With r2SCAN, we obtain for Ni2Cu2Zn (C2/m) an elastic constant C44 of 97.4 GPa, an elastic constant C55 of 56.6 GPa, an elastic constant C66 of 97.7 GPa, an elastic constant C15 of 36.2 GPa, an elastic constant C25 of 2.7 GPa and an elastic constant C35 of -39.1 GPa.
With r2SCAN, we obtain for CaPt4Si2 (P42/mnm) a 400–700 nm absorption cross section per volume of a sphere in water in the small-particle limit of 17 μm²/μm³ and a 700–1350 nm absorption cross section per volume of a sphere in water in the small-particle limit of 5.9 μm²/μm³.
Calculations on C16H14CuIN2S3 (P-1) with r2SCAN+rVV10 yield an elastic constant C44 of 4.1 GPa, an elastic constant C55 of 7.4 GPa, an elastic constant C66 of 5.4 GPa, an elastic constant C14 of -4.6 GPa, an elastic constant C15 of -2.3 GPa and an elastic constant C16 of -4.7 GPa.
With rVV10, we obtain for NbBr5 (P-1) a calculated minimum direct energy gap of 1.46 eV.
With PET-OMat-S (machine-learned potential), we obtain for Mn4Co8Pb3Si (R-3m) a formation energy from the elements of 0.10 eV atom⁻¹.
With PBEsol, we obtain for BaAg2SnSe3Te (P1) ((001)-plane biaxial strain: -3%) an E_strain of 7.793 meV per atom and a mean in-plane normal stress in the tension-positive convention of -1.464 GPa.
With HSE06+BSE, we obtain for ZnN6 (C2) (+0.8% biaxial strain in the (010) plane) a lowest direct exciton binding energy of 2.603 eV and a photon energy of the first optically allowed exciton resonance of 4.184 eV.
Calculations on Ag2(NH3)4SO4 (P-42_1c) with r2SCAN+rVV10 yield an elastic constant C11 of 40.8 GPa, an elastic constant C12 of 22.3 GPa, an elastic constant C13 of 26.3 GPa, an elastic constant C33 of 58.7 GPa, an elastic constant C44 of 10.3 GPa and an elastic constant C66 of 13.1 GPa. Experimentally, it has a C11 of 34.09 GPa (single crystal, 293 K), a C12 of 18.96 GPa (single crystal, 293 K), a C13 of 18.3 GPa (single crystal, 293 K), a C33 of 42.57 GPa (single crystal, 293 K), a C44 of 7.9 GPa (single crystal, 293 K) and a C66 of 11.6 GPa (single crystal, 293 K).
Calculations on EuIrIn4 (Cmcm) with r2SCAN yield an intraband plasma frequency of 3.26 eV, a Fermi velocity vF (rms) of 4.50 ×10⁵ m/s, a ρλ of 22.3 ×10⁻¹⁶ Ω m², a plasma frequency along the direction where it is lowest of 2.86 eV, a largest intraband plasma frequency of 3.86 eV and a resistivity–mean free path product along the best axis of 16.5 ×10⁻¹⁶ Ω m².
With PBE0, we obtain for the Sc_Al-O_N complex in AlN an Eb (positive means attraction) for O_N[+1] + Sc_Al[0] → (O_N–Sc_Al)[+1] of 0.34 eV, an Eb (positive means attraction) for O_N[0] + Sc_Al[0] → (O_N–Sc_Al)[0] of 0.84 eV and an Eb (positive means attraction) for O_N[-1] + Sc_Al[0] → (O_N–Sc_Al)[-1] of 0.66 eV.
Calculations on neutral V_Ti in TiW3 (P4/mmm) (titanium-rich environment) with r2SCAN yield an E_f (unrelaxed) of 4.42 eV and a net moment change of 0.0 μB.
Calculations on arsenopyrite-type RuSbTe with HSE06 + SOC yield a ni at 600 K of 8.1e+15 cm⁻³ and a ni at 900 K of 5.1e+17 cm⁻³.
Calculations on Ti3O4F (Immm) with r2SCAN yield an absolute reflectance anisotropy between polarizations at 555 nm of 82 points.
With r2SCAN, we obtain for Gd2Si2O7 (P2_1/c) an atomic volume of 13.3 Å3/atom. When Gd2Si2O7 (P-1) is measured, the volume is 12.29 Å³/atom (diffraction).
Calculations on V_O in anti-Ruddlesden-Popper Ba4Sb2O (Δμ at the growth limit of lowest defect ΔHf) with r2SCAN+rVV10 with HSE06 band edges (remark: further charges may be stable; The perfect crystal gains by a distortion that a defect or a carrier set off in another calculation, so it is probably unstable at 0 K, and these numbers are for the undistorted form) yield a formation energy for EF in the middle of the band gap of -0.53 eV.
With r2SCAN+rVV10, we obtain for NbVSe4 (P2/m) a calculated band gap energy Eg of the free-standing monolayer of 0.00 eV.
With r2SCAN, we obtain for NaH5P2O6 (Cc) a hydrogen 1s occupation number per atom of 0.6, an occupied H 1s band center relative to the valence band maximum of -5.15 eV, a phosphorus 3p occupation number per atom of 1.5, an occupied P 3p band center relative to the valence band maximum of -5.11 eV, an oxygen 2p occupation number per atom of 5.0 and an occupied O 2p band center relative to the valence band maximum of -2.72 eV.
With r2SCAN, we obtain for Ca3LaB24 (Cmmm) an atomic volume of 10.1 Å3/atom.
Calculations on trigonal GeO2 (10-11) on a zinc-blende ZnTe (110) substrate with r2SCAN+rVV10 yield an interface separation energy of 0.43 J/m², a shortest interatomic distance across the interface of 1.86 Å and a potential step due to the interface dipole of 1.40 eV.
Calculations on Rb4Ce3PuS8 (R-3m) with r2SCAN+rVV10 yield an electron DOS effective mass of 7.1 m_0, an effective conduction band density of states (300 K) of 4.7e+20 cm⁻³, an energy of the next same-spin conduction band above the lowest conduction band of 0.05 eV, an E_CBM(opposite spin) − E_CBM of 0.64 eV, a m*_DOS,h of 20 m_0 and an effective valence band density of states (300 K) of 2.2e+21 cm⁻³.
Calculations on Si_Al in AlNO glass (atomic ratio Al:N:O = 42.9:14.3:42.9) (mean of the individual site values) with r2SCAN (remark: the same calculation in HSE06 failed its lab check in oxides; a learned potential made the glass) yield a (+1/0) level relative to the valence band maximum of 3.72 eV, a (0/-1) level relative to the valence band maximum of 2.97 eV and a (+1/-1) level relative to the valence band maximum of 3.34 eV.
Calculations on the ScRh3/BeTe (001) interface with r2SCAN yield a specific interfacial energy of 0.26 J/m².
With r2SCAN, we obtain for antiperovskite Ni3ZnN a Vzz at the Ni nucleus of 3.66 ×10²¹ V/m², an asymmetry parameter η of the Ni EFG tensor of 0.00, a magnitude of the Ni quadrupole coupling constant of 14.3 MHz, a frequency of the uppermost Ni NQR line of 7.17 MHz, a Vzz at the Zn nucleus of 0.00 ×10²¹ V/m² and a Vzz at the N nucleus of 0.00 ×10²¹ V/m².
With HSE06, we obtain for Fr2US3 (C2/m) a calculated minimum direct energy gap of 2.47 eV.
Calculations on ScHfP2 (R-3m) with r2SCAN yield a DOS at EF with SOC of 0.35 per eV per atom and a binding energy per atom relative to free atoms (SOC included) of 5.77 eV atom⁻¹.
With PET-MAD-S 1.6 (machine-learned potential), we obtain for CuInBr4 (I-4) a bulk modulus of 10 GPa.
With r2SCAN+rVV10, we obtain for F-43m CdTe(110) on R-3c Al2O3(01-12) an interface separation energy of 0.536 J/m², a shortest interatomic distance across the interface of 2.38 Å and a potential step due to the interface dipole of 0.322 eV.
Calculations on CrSb(PO4)2 (P2_1/m) with HSE06 yield a calculated minimum direct energy gap of 4.09 eV and a calculated band gap including spin-orbit coupling of 4.08 eV.
Calculations on Ca2SnS4 (Pnma) with r2SCAN+rVV10 yield an average Bader charge of Ca of 1.55 e, an average Bader charge of Sn of 1.61 e and an average Bader charge of S of -1.17 e.
With r2SCAN+rVV10, we obtain for BiZrOx glass (Bi:Zr = 50:50) (remark: a learned potential made the glass; the cells have voids) an ion-clamped dielectric constant of 5.08 and a static dielectric constant (electronic + ionic) of 27.6.
With SOGGA, we obtain for YMnFeSi2 (F222) (12 GPa) a density of states within about 0.4 eV of the Fermi energy of 0.730 states/eV per atom, a spin polarisation in the vicinity of the Fermi level of -32.72 % and a maximum local spin moment of 1.782 μB.
Calculations on Ti2Pt3Zn (C2/m) with r2SCAN yield a maximum sphere-projected spin moment of 0.75 μB.